compound & space group & case & measured & functional & remark & volume [Å³/atom] \\
\hline
C16H11BrO & P2_1/c & at a pressure of 3 GPa & C16H11BrO (P21/c) at ambient pressure: volume = 10.64 Å³/atom (153 K, diffraction) & rVV10 & doubtful: the cell isn't fully relaxed & 9.0 \\
silver copper chloride AgCuCl6 & R-3 & at a pressure of 4.5 GPa & - & GFN1-xTB (tight binding) & - & 19.6 \\
NiYSiN & P4/nmm & - & - & DFT (r2SCAN) & - & 13.5 \\
yttrium silver selenide YAgSe2 & C2/m & - & - & DFT (PBEsol) & - & 24.7 \\
chromium manganese arsenide CrMnAs2 & Pmn2_1 & (100) plane strained biaxially by -0.5% & - & DFT (PBEsol) & - & 13.7 \\
Au4AtCl3 & Cmm2 & - & - & r2SCAN+rVV10 & - & 26.5 \\
yttrium bismuth hafnium oxide YBiHfO5 & Pna2_1 & - & - & r2SCAN+rVV10 & - & 13.9 \\
NiTcO5 & C2/c & - & - & r2SCAN+U & - & 14.9 \\
C22H8F8 & P-1 & - & volume = 10.79 Å³/atom (120 K, diffraction) & r2SCAN+rVV10 & - & 10.2 \\
Gd2HgPb3 intermetallic & Cmmm & - & - & DFT (r2SCAN) & - & 27.6 \\
ordered W0.5Mo0.5Se0.5S1.5 & P3m1 & - & - & r2SCAN+rVV10 & - & 18.7 \\
Al2InPSb2 & Imm2 & - & - & DFT (r2SCAN) & - & 27.9 \\
beryllium mercury sulfide BeHg3S4 & P-43m & - & - & MACE-MPA-0 (machine-learned potential) & - & 23.1 \\
hafnium zinc aluminum germanide HfZnAlGe & Pmmm & - & - & DFT (r2SCAN) & - & 16.6 \\
ordered LaPd2Sb1.5As0.5 & P-4m2 & - & - & DFT (r2SCAN) & - & 22.2 \\
yttrium copper tin sulfide Y3CuSnS7 & P6_3 & (0001) plane strained biaxially by +3% & - & DFT (PBEsol) & - & 20.6 \\